DFT results

Task: estimate the PBE0 result for tetragonal InTe (remark: doubtful).
Answer: calculated largest Eg near the Fermi energy 0.923 eV and calculated occupied-unoccupied gap 0.923 eV
Measurements on it find a band gap of 0.4 eV (tetragonal TlSe-type, 77 K, scanning tunnelling spectroscopy).

Q: What does GW (G0W0 from PBEsol) give for triclinic Ba2HgPSb [#2]?
A: The calculated largest Eg near the Fermi energy is 0.642 eV and the calculated occupied-unoccupied gap is 0.642 eV.